DFT results

| Crystal | Symmetry | System | lab value | Theory | Remark | Result |
|---|---|---|---|---|---|---|
| Nb2V2C3 | C2/m | - | - | r2SCAN meta-GGA | - | constant-volume heat capacity (Cv, 50 K) 10.5 J/(mol K); constant-volume heat capacity (Cv, 100 K) 44.8 J/(mol K); constant-volume heat capacity (Cv, 200 K) 95.2 J/(mol K); constant-volume heat capacity (Cv, 298 K) 125.3 J/(mol K); constant-volume heat capacity (Cv, 600 K) 158.9 J/(mol K); constant-volume heat capacity (Cv, 1000 K) 168.7 J/(mol K) |
| HfTiNbPd | Cmm2 | - | - | PBEsol+DMFT | - | Sommerfeld constant 9.696 mJ/(mol K²) |
| amorphous B39H35N26 at 1.960 g/cm³ | - | - | - | r2SCAN+rVV10 | a learned potential made the glass | S_vib(300 K) 0.708 k_B per atom; zero-point energy 196 meV atom⁻¹ |
| L12 MnZn₃ | - | - | volume = 14.38 Å³/atom (diffraction) | r2SCAN meta-GGA | - | mean atomic volume Vat (T = 300 K) 14.09 Å³ per atom; density at 300 K 7.40 g cm⁻³; static bulk modulus B0 95 GPa; bulk modulus at 0 K 93 GPa; bulk modulus at 300 K 88 GPa; Cp at 300 K 99.2 J/(mol K) |
| TiW3 | P2/m | - | - | PBEsol+DMFT | - | Sommerfeld constant 10.004 mJ/(mol K²) |
| RhCo₂Ni | Pmm2 | - | - | PBEsol+DMFT | - | Sommerfeld constant 58.04 mJ/(mol K²) |
| HgIn₂ThBr₆ | P1 | - | - | r2SCAN+rVV10 | - | E_hull 49 meV atom⁻¹; crystal binding energy relative to isolated atoms 3.37 eV per atom; total DOS at the Fermi energy 0.02 per eV per atom; γ_bare 0.6 mJ/(mol K²); ρ_calc 5.70 g cm⁻³; formation energy per atom including spin-orbit coupling -1.233 eV per atom |
| Nb₂Si₃C₅ | I4̄m2 | -3.6% biaxial strain parallel to (001) | - | PBEsol+DMFT | - | Sommerfeld constant 6.59 mJ/(mol K²) |
| TbRu₂P₂ | I4/mmm | - | - | PBEsol+DMFT | - | Sommerfeld constant 4.300 mJ/(mol K²) |
| Sm₂US₅ | Pnma | - | - | r2SCAN meta-GGA | - | constant-volume heat capacity (Cv, 50 K) 54.4 J/(mol K); constant-volume heat capacity (Cv, 100 K) 118.4 J/(mol K); constant-volume heat capacity (Cv, 200 K) 170.4 J/(mol K); constant-volume heat capacity (Cv, 298 K) 185.6 J/(mol K); constant-volume heat capacity (Cv, 600 K) 196.0 J/(mol K); constant-volume heat capacity (Cv, 1000 K) 198.4 J/(mol K) |
| CuNb₄C₂S₄ | P3m1 | - | - | r2SCAN+rVV10 | - | E_hull 35 meV atom⁻¹; crystal binding energy relative to isolated atoms 6.31 eV per atom; total DOS at the Fermi energy 0.28 per eV per atom; γ_bare 7.3 mJ/(mol K²); ρ_calc 5.81 g cm⁻³ |
| NiS2O6F2 | P-3 | - | - | r2SCAN+U+rVV10 | - | phonon contribution to the entropy (T = 50 K) 16 J/(mol K); phonon contribution to the entropy (T = 100 K) 57 J/(mol K); phonon contribution to the entropy (T = 200 K) 134 J/(mol K); phonon contribution to the entropy (T = 298 K) 197 J/(mol K); phonon contribution to the entropy (T = 600 K) 342 J/(mol K); phonon contribution to the entropy (T = 1000 K) 469 J/(mol K) |
| HfVZn₄ | F4̄3m | - | - | r2SCAN meta-GGA | - | E_hull 0.0 meV atom⁻¹; crystal binding energy relative to isolated atoms 3.05 eV per atom; total DOS at the Fermi energy 0.35 per eV per atom; γ_bare 4.98 mJ/(mol K²); ρ_calc 9.02 g cm⁻³; formation energy per atom including spin-orbit coupling -0.229 eV per atom |
| Pd6Au5In | Cmmm | - | - | r2SCAN meta-GGA | - | E_hull 1 meV atom⁻¹; crystal binding energy relative to isolated atoms 3.92 eV per atom; total DOS at the Fermi energy 0.28 per eV per atom; γ_bare 7.9 mJ/(mol K²); ρ_calc 14.7 g cm⁻³; formation energy per atom including spin-orbit coupling -0.248 eV per atom |
| Cs₂IrF₆ | P3̄m1 | - | - | r2SCAN meta-GGA | - | constant-volume heat capacity (Cv, 50 K) 78.3 J/(mol K); constant-volume heat capacity (Cv, 100 K) 127.8 J/(mol K); constant-volume heat capacity (Cv, 200 K) 177.3 J/(mol K); constant-volume heat capacity (Cv, 298 K) 198.0 J/(mol K); constant-volume heat capacity (Cv, 600 K) 216.9 J/(mol K); constant-volume heat capacity (Cv, 1000 K) 221.4 J/(mol K) |
| La3SnO | Pm-3m | - | - | r2SCAN meta-GGA | - | softest optical mode frequency at q = 0 (negative if unstable) 97.02 cm-1; αV/3 (300 K) 12.87 ppm/°C; Grüneisen coefficient at a temperature of 300 K 1.857; Cp(300 K) 124.30 J/(mol K); 298.15 K entropy 208.55 J/(mol K) |
| InAl₃P₃As | Pmm2 | - | - | r2SCAN meta-GGA | - | softest optical mode frequency at q = 0 (negative if unstable) 76.25 cm-1; αV/3 (300 K) 3.839 ppm/°C; Grüneisen coefficient at a temperature of 300 K 0.589; Cp(300 K) 171.44 J/(mol K); 298.15 K entropy 196.88 J/(mol K) |
| Rb₂Tl₂Te₂Se | C2/m | - | - | r2SCAN+rVV10 | - | E_hull 50 meV atom⁻¹; crystal binding energy relative to isolated atoms 2.74 eV per atom; total DOS at the Fermi energy 0.03 per eV per atom; γ_bare 0.56 mJ/(mol K²); ρ_calc 5.43 g cm⁻³; formation energy per atom including spin-orbit coupling -0.719 eV per atom |
| Ti₃Cu₄SiGe | P6̄ | constrained to the Hf₃Cu₄SiGe lattice | - | PBEsol+DMFT | - | Sommerfeld constant 14.490 mJ/(mol K²) |
| VMn₃ | Pm3̄m | - | - | PBEsol+DMFT | - | Sommerfeld constant 25.560 mJ/(mol K²) |
| ordered Ni₃Sn₀.₅Ge₀.₅ | P6̄m2 | - | - | r2SCAN meta-GGA | - | E_hull 50 meV atom⁻¹; crystal binding energy relative to isolated atoms 4.52 eV per atom; total DOS at the Fermi energy 0.52 per eV per atom; γ_bare 4.88 mJ/(mol K²); ρ_calc 9.55 g cm⁻³; formation energy per atom including spin-orbit coupling -0.140 eV per atom |
| MgIrCuZn | F4̄3m | - | - | r2SCAN meta-GGA | - | E_hull 69 meV atom⁻¹; crystal binding energy relative to isolated atoms 3.77 eV per atom; total DOS at the Fermi energy 0.32 per eV per atom; γ_bare 3.04 mJ/(mol K²); ρ_calc 10.36 g cm⁻³; formation energy per atom including spin-orbit coupling -0.203 eV per atom |
| ZrNb₄Ru₅ | P4/mmm | - | - | r2SCAN meta-GGA | - | E_hull 82 meV atom⁻¹; crystal binding energy relative to isolated atoms 6.60 eV per atom; total DOS at the Fermi energy 1.02 per eV per atom; γ_bare 24.1 mJ/(mol K²); ρ_calc 9.98 g cm⁻³ |
| BaYMg₆ | P6̄m2 | - | - | r2SCAN meta-GGA | - | E_hull 108 meV atom⁻¹; crystal binding energy relative to isolated atoms 2.04 eV per atom; total DOS at the Fermi energy 0.85 per eV per atom; γ_bare 15.92 mJ/(mol K²); ρ_calc 2.73 g cm⁻³ |